First-principles data

Formula	Symmetry	Theory	Remark	E_form [eV/atom]	measured
Ti6OS2	C2/m	r²SCAN	-	-1.41	-
AgTe₅	P1̄	r²SCAN+rVV10	-	0.03	-
CaCu₂Sn₂	C2/m	r²SCAN	-	-0.34	-
Nb₃CuC	Cmcm	r²SCAN	-	-0.30	-
CaFeAs₂O₆	R3	OFR2	doubtful: it includes the strain energy of another functional's geometry	-1.47	-
spinel NiCr₂O₄	Fd3̄m	revPBE	-	-1.48	formation enthalpy -1375.7 kJ/mol (cubic, 298 K)
LaIn2Bi	P4/mmm	r²SCAN+rVV10	-	-0.63	-
Pb4S3Se	Amm2	rev-vdW-DF2	-	-0.60	-
Hf₂Rh₂Ag	P4/mbm	r²SCAN	-	-0.65	-
CaNb₆Ga	Cmcm	r²SCAN	-	-0.11	-
YCu	Pm3̄m	BEEF-vdW, with its ensemble's spread	-	-0.28	formation enthalpy -39 kJ/mol
ScHf2Ni3	P4/mmm	r²SCAN	-	-0.43	-